Calculated properties

Crystal; Symmetry; Method; Average volume per atom [Å^3/atom]; measured
VNi3; P63/mmc, hexagonal; SevenNet-l3i5 (machine-learned potential); 11.0; VNi3 (I4/mmm): volume = 11.14 Å³/atom (diffraction)
Cu2Cr3S5; P6/mmm, hexagonal; r2SCAN meta-GGA; 22.2; -
ScVB4; P6/mmm, hexagonal; rev-vdW-DF2; 8.7; -
Li4Sr3As2P2; Immm, orthorhombic; r2SCAN meta-GGA; 20.8; -